First-principles data

Ga2Ca2Se2S3 (space group P-3m1) / r2SCAN+rVV10 / calculated min. direct gap: 1.31 eV
Na contact to O-terminated diamond (110) / r2SCAN with HSE06 band edges (remark: this method failed its lab check) / electron Schottky barrier: 4.11 eV / hole Schottky barrier: 1.19 eV
IrO2 (space group Pbcn) / DFT (r2SCAN) / volume per atom: 10.5 Å³/atom [experimental value: IrO2 (P42/mnm): volume 10.68 Å³/atom (diffraction)]
Al3RhS6 (aluminum rhodium sulfide) (space group R-3) / DFT (r2SCAN) / principal EFG component V_zz at the Rh site: -0.52 ×10²¹ V/m² / rhodium electric field gradient (EFG) asymmetry parameter: 0.00 / principal EFG component V_zz at the S site: 8.44 ×10²¹ V/m² / sulfur electric field gradient (EFG) asymmetry parameter: 0.77 / S quadrupolar coupling magnitude: 14.2 MHz / highest-frequency S NQR line: 7.75 MHz
C33H34BLiN2O6 (space group P1) / r2SCAN+rVV10 / volume per atom: 9.1 Å³/atom
Au5Sb (gold antimonide) (space group C2/m) / DFT (r2SCAN) / maximum ρλ over the transport axes: 15.2 ×10⁻¹⁶ Ω m²
CaFe2O4-type La2BaO4, vacant oxygen site (Va(O)), direct coordinates 0.49 0.25 0.28, Wyckoff symbol 4c / hybrid DFT (HSE06) (remark: further charges may be stable) / transition level ε(2+/+) measured from the VBM: 3.08 eV / transition level ε(2+/+) measured down from the CBM: 1.47 eV / transition level ε(+/0) measured from the VBM: 4.28 eV / donor ionization energy (+/0): 0.27 eV
Li3PaNp3S8 (lithium protactinium neptunium sulfide) (space group R-3m) / DFT (r2SCAN) / volume per atom: 23.4 Å³/atom
TiRhAu4 (space group Cm) / DFT (r2SCAN) / C44: 33.4 GPa / C55: 42.6 GPa / C66: 45.0 GPa / C15: 18.3 GPa / C25: -13.6 GPa / C35: 17.3 GPa
NiCuZnAl (space group P4mm) / DFT (r2SCAN) / E_f: -0.33 eV per atom
RhPd6Ag (space group C2/m) / DFT (r2SCAN) / average Bader charge of Rh: 0.16 e / average Bader charge of Pd: -0.05 e / average Bader charge of Ag: 0.14 e
Ba2ZnB6O12 (space group P-1) / DFT (r2SCAN) / B a-axis RMS displacement at 298 K: 0.088 Å / B rms displacement from equilibrium along b, ⟨u_b²⟩^(1/2), at 298 K: 0.087 Å / B c-axis RMS displacement at 298 K: 0.124 Å / O a-axis RMS displacement at 298 K: 0.092 Å / O rms displacement from equilibrium along b, ⟨u_b²⟩^(1/2), at 298 K: 0.091 Å / O c-axis RMS displacement at 298 K: 0.156 Å
orthorhombic perovskite ytterbium orthochromite, substitutional nitrogen on the oxygen site (N(O)) (5-fold site), substituted fraction x = 1/24 / hybrid DFT (HSE06) (remark: 4f levels left out; 4f moments left out) / calculated HOMO-LUMO gap: 1.875 eV / cell spin magnetic moment: 23 μB / largest on-site spin moment: 2.832 μB
intermetallic YSn3 (space group I4/mmm) / DFT (r2SCAN) / Drude plasma frequency: 6.40 eV / rms band velocity at the Fermi level: 8.44 ×10⁵ m/s / interconnect figure of merit ρλ: 10.9 ×10⁻¹⁶ Ω m² / lowest plasma frequency ω_p: 5.38 eV / highest plasma frequency ω_p in any direction: 6.85 eV / ρ_0λ along the best axis: 9.97 ×10⁻¹⁶ Ω m²
cobalt monotelluride (space group P63/mmc) / DFT (r2SCAN) (remark: metallic, and in good metals electrons carry most of the heat) / B/G: 1.81 / longitudinal speed of sound: 4.12 km/s / shear sound velocity: 2.33 km/s / mean sound velocity v_m: 2.59 km/s / Debye characteristic temperature: 290 K / lower limit of lattice thermal conductivity: 0.69 W/mK
CuNb4Te2Se6 (space group C2/m) / r2SCAN+rVV10 / mean Cu Bader volume: 11.5 Å^3 / mean Nb Bader volume: 14.6 Å^3 / mean Te Bader volume: 32.2 Å^3 / mean Se Bader volume: 25.2 Å^3